| compound | space group | system | theory | remark | result | lab value |
|---|---|---|---|---|---|---|
| GeSbS | Pnna | p-type conduction | r2SCAN with spin–orbit coupling | - | absolute Seebeck coefficient S(T = 600 K) at doping level N = 1e+18 cm⁻³ 740 μV K⁻¹; absolute Seebeck coefficient S(T = 600 K) at doping level N = 1e+19 cm⁻³ 542 μV K⁻¹; absolute Seebeck coefficient S(T = 600 K) at doping level N = 1e+20 cm⁻³ 346 μV K⁻¹; absolute Seebeck coefficient S(T = 600 K) at doping level N = 1e+21 cm⁻³ 159 μV K⁻¹ | - |
| Pt3Ge2Si2 | C2/m | (001)-oriented surface, slab thickness = 10.0 Å | r²SCAN | - | γ_surf 1.23 J m-2 | - |
| PdGeIrO6 | P-31c | - | r²SCAN | - | ⟨q_Bader⟩(Pd) 1.42 e; ⟨q_Bader⟩(Ge) 2.52 e; ⟨q_Bader⟩(Ir) 2.01 e; ⟨q_Bader⟩(O) -0.99 e | - |
| SrPd2In | Pmma | +1% biaxial strain in the (001) plane | PBEsol | - | density of states within about 0.2 eV of the Fermi energy 0.414 states/eV per atom; strain-induced change in total energy 1.835 meV atom⁻¹; avg. in-plane stress (+ = tension) 1.328 GPa | - |
| LaNiPtAl | R3m | - | r²SCAN | - | lightness in the CIE L*a*b* color space 82; redness (a*) -2; CIE 1976 b* coordinate 8; C*ab 8 | - |
| Ti3Ni4Ge4 | Immm | pressurized to 9 GPa | PBEsol | - | mean atomic volume 12.9 Å^3/atom | - |
| MnPd5P | P4/mmm | - | r2SCAN with spin–orbit coupling | - | spin-only magnetisation 0.52 T | saturation moment per atom = 0.5714 μB (anti-CeCoIn5-type tetragonal, powder, 2 K, isothermal magnetization) |
| K5CuSb2 | R-3m | p-type conduction | HSE06 with spin–orbit coupling | - | absolute Seebeck coefficient S(T = 300 K) at doping level N = 1e+18 cm⁻³ 502 μV K⁻¹; absolute Seebeck coefficient S(T = 300 K) at doping level N = 1e+19 cm⁻³ 307 μV K⁻¹; absolute Seebeck coefficient S(T = 300 K) at doping level N = 1e+20 cm⁻³ 141 μV K⁻¹; absolute Seebeck coefficient S(T = 300 K) at doping level N = 1e+21 cm⁻³ 79 μV K⁻¹ | - |
| In6AsP5 | C222 | - | r2SCAN+rVV10 | - | mass per unit volume 4.91 g/cc; energy above the lowest-energy combination of other phases 2 meV atom⁻¹; E_coh 3.41 eV/atom | - |
| AuAl2 (111)/monolayer MoSSe (S side down) contact | - | - | r2SCAN+rVV10 with HSE06 band edges | this method failed a lab check: a barrier's change between two contacts, against spectra | Ec − EF at the interface 0.385 eV; EF − Ev at the interface 1.562 eV | - |
| CaMn2P2 | P2_1/m | - | PBEsol | doubtful | lowest zone-centre optic mode frequency (negative when imaginary) 132.4 cm-1 | - |
| Cs2CaYbAs2 | P-4m2 | - | r2SCAN+rVV10 | - | interband ε2 at 0.5 eV 0.71; interband ε2 at 0.75 eV 2.3; interband ε2 at 1 eV 3.2; interband ε2 at 1.25 eV 2.2; interband ε2 at 1.5 eV 1.2; interband ε2 at 2 eV 0.54 | - |
| orthorhombic-I zirconium(IV) oxide | Pbca | - | r²SCAN | - | pressure dependence ∂νi/∂P of the highest-frequency vibration 4.0 cm-1/GPa; −d ln ω_max/d ln V 1.13; smallest Gruneisen parameter of phonon modes at 50 cm-1 and above 0.36; volumetric elastic modulus 224 GPa | bulk modulus = 290 GPa (OI) |
| Ag2SbF8 | C2/m | - | r2SCAN+rVV10 | - | first-neighbor distance r(Sb–F) 1.89 Å; first-neighbor distance r(Ag–F) 2.22 Å | - |
| GdCu2 | Imma | - | HSE06 | - | formation energy per atom -0.19 eV/atom | - |
| ScMgGa2 | P4/mmm | - | r²SCAN | - | modulus of elasticity in shear 33 GPa; modulus of elasticity in tension 86 GPa | - |